First-principles data

Mn₂O₃ (C2/c, No. 15) | r²SCAN+U | energy above hull: 42 meV/atom | density: 5.05 g/cm³; vs experimental value: Mn2O3 (phase not stated): density 4.89 g/cm³ (298 K)
Sc4InGeN2 (P-6m2) | r2SCAN | computed band gap: 0.00 eV
HfZr₄C₅ (I4/mmm, No. 139), V_C⁰, at the C-rich extreme | r2SCAN | formation energy: 1.14 eV
MnAu₈Ga₂ (C2/m, No. 12) | r2SCAN | sizes of spin moments (with spin-orbit coupling, Mn): 4.31 μB
La2IrAl3 (R-3m) | r2SCAN | interband ε2 (3 eV): 14 | interband ε2 (5 eV): 7.7
Zr₅Mo (P4/mmm, No. 123) | r²SCAN+SOC | formation energy: 0.05 eV per atom
NaBS₂O₈ (P2/c, No. 13), V_Na | HSE06 (remark: further charges may be stable) | transition level above valence band (0/-1): 0.83 eV | transition level below conduction band (0/-1): 7.42 eV
MgSn2Se3 (P-3m1) | r2SCAN | density: 5.466 g/cm³ | mean distance to the nearest neighbour: 2.894 Å | lattice constant a: 4.135 Å | lattice constant c: 10.23 Å | mean distance from the Mg site to its 6 nearest neighbours: 2.804 Å
NiCoRhO₄ (P4₁22, No. 91), for T = 300 K | r²SCAN+U | lattice thermal conductivity (a): 18 W/(m K) | lattice thermal conductivity (b): 18 W/(m K) | lattice thermal conductivity (c): 17 W/(m K)
Ba2CoN2 (I4/mmm) | r2SCAN | mean spins with what they induce (Co): 3 μB
Y₂MgGeO₆ (P2₁/c, No. 14) | r2SCAN | density: 5.63 g/cm³ | energy above competing phases: -5 meV/atom | cohesive energy: 6.23 eV/atom
Sr2B2O5 (P21/c), holes | HSE06 with spin–orbit coupling | highest power factor over relaxation time (300 K): 9.0 ×10¹⁰ W/(m K² s) | highest power factor over relaxation time (600 K): 9.1 ×10¹⁰ W/(m K² s)
K₅Na₂LiSi₈ (P2₁2₁2₁, No. 19) | HSE06 | computed band gap: 2.23 eV
AlB2-type NbB₂, +3.6% shear, axes [112̄0] and [0001] | HSE06 (remark: without LO-TO splitting) | highest zone-center phonon: 824 cm⁻¹
Sr₃InP₃(001) slab (Pnma, No. 62), top layer Sr, then Sr and P | r²SCAN+rVV10 | surface energy: 0.69 J/m²
β-VO(PO₄) (Pnma, No. 62) | r2SCAN | volume: 11.9 Å³ per atom; vs experimental value: volume 11.87 Å³/atom (diffraction)
LaY₂ZrO (P4/mmm, No. 123) | r2SCAN | quadrupole coupling size (O): 0.485 MHz | highest NQR line (O): 0.145 MHz
Sr₃Ga₃Ge₂NbO₁₄ (P321, No. 150), for T = 600 K | r2SCAN | lattice thermal conductivity: 1.3 W/(m K) | isotopically pure lattice thermal conductivity: 1.3 W/(m K) | lattice thermal conductivity in 100 nm grains: 1.2 W/(m K) | lattice thermal diffusivity: 0.46 mm²/s | isochoric heat capacity: 2.81 MJ/(m³ K) | heat capacity weighted anharmonic linewidth percent of frequency: 6.8
La6SiSe2S3 (C2/m) | r²SCAN+rVV10 | mean Bader charge (La): 1.57 e | mean Bader charge (Si): -1.91 e | mean Bader charge (Se): -1.46 e | mean Bader charge (S): -1.54 e
InGa₅As₆ (P31m, No. 157), +3% [112̄0] uniaxial strain | PBEsol | lowest optical phonon at the zone centre (negative if imaginary): 49.67 cm⁻¹
CaPdPt₂O₆ (Cmmm, No. 65) | r2SCAN | elastic constant (C11): 358 GPa | elastic constant (C12): 166 GPa | elastic constant (C13): 108 GPa | elastic constant (C22): 324 GPa | elastic constant (C23): 135 GPa | elastic constant (C33): 323 GPa
Pd3Au2In8 (Cmmm) | r2SCAN | width of hyperbolic range: 0.00 eV | mean interband ε2 from 800 to 2500 nm: 41
Zr₂Ni₂Ge (C2/c, No. 15) | r2SCAN | quadrupole coupling size (Ni): 10.1 MHz | highest NQR line (Ni): 5.11 MHz | field gradient Vzz (Ge): -2.66 ×10²¹ V/m² | field gradient's asymmetry (Ge): 0.19 | quadrupole coupling size (Ge): 12.6 MHz | highest NQR line (Ge): 2.09 MHz
MgPd₂In (Cmcm, No. 63) | r2SCAN | plasma frequency: 6.92 eV | rms Fermi velocity: 9.45 ×10⁵ m/s | resistivity times mean free path: 10.1 ×10⁻¹⁶ Ω m² | lowest plasma frequency: 6.79 eV | highest plasma frequency: 7.16 eV | resistivity times mean free path along best axis: 9.30 ×10⁻¹⁶ Ω m²
Co₃Pt₃Ni(112̄0) slab (R3m, No. 160), d_slab = 6.6 Å | GAM | work function: 4.59 eV
Sr₆Sb₂N (P2₁/c, No. 14) | r²SCAN+rVV10 | field gradient Vzz (Sb): 5.78 ×10²¹ V/m² | field gradient's asymmetry (Sb): 0.68 | quadrupole coupling size (Sb): 75.9 MHz | highest NQR line (Sb): 21.2 MHz | field gradient Vzz (N): 0.15 ×10²¹ V/m² | field gradient's asymmetry (N): 0.17
Sr2CrVO6 (Fm-3m) | HSE06 | computed band gap: 1.85 eV
RhBr3 (C2/m) | r²SCAN+rVV10 | layer thickness between outermost nuclei: 2.81 Å | layer strain when freed: 0.0 % | layer spacing in the crystal: 6.02 Å | shortest contact between layers: 3.76 Å
Sr₂₃CuHf₄O₃₂ (Cm, No. 8) | r²SCAN0 | computed band gap: 4.17 eV
P63/mmc Ti(0001) on P63/mmc Ho(0001) | r²SCAN+rVV10 | work of separation: 3.16 J/m² | shortest distance across: 2.90 Å | contact potential: 1.22 eV
Au/diamond(100) | r²SCAN with HSE06 band edges (remark: this method failed its lab check) | electron barrier: 4.08 eV | hole barrier: 1.22 eV; vs experimental value: Au on C (diamond): Schottky barrier for holes 1.71 eV (300 K, p-type)
Na₃InP₂ (Ibam, No. 72) | r²SCAN+D3(BJ)-ATM | lowest optical phonon at the zone centre (negative if imaginary): 26.87 cm⁻¹ | mean electronic relative permittivity: 6.712 | long-wavelength refractive index (mean over directions): 2.591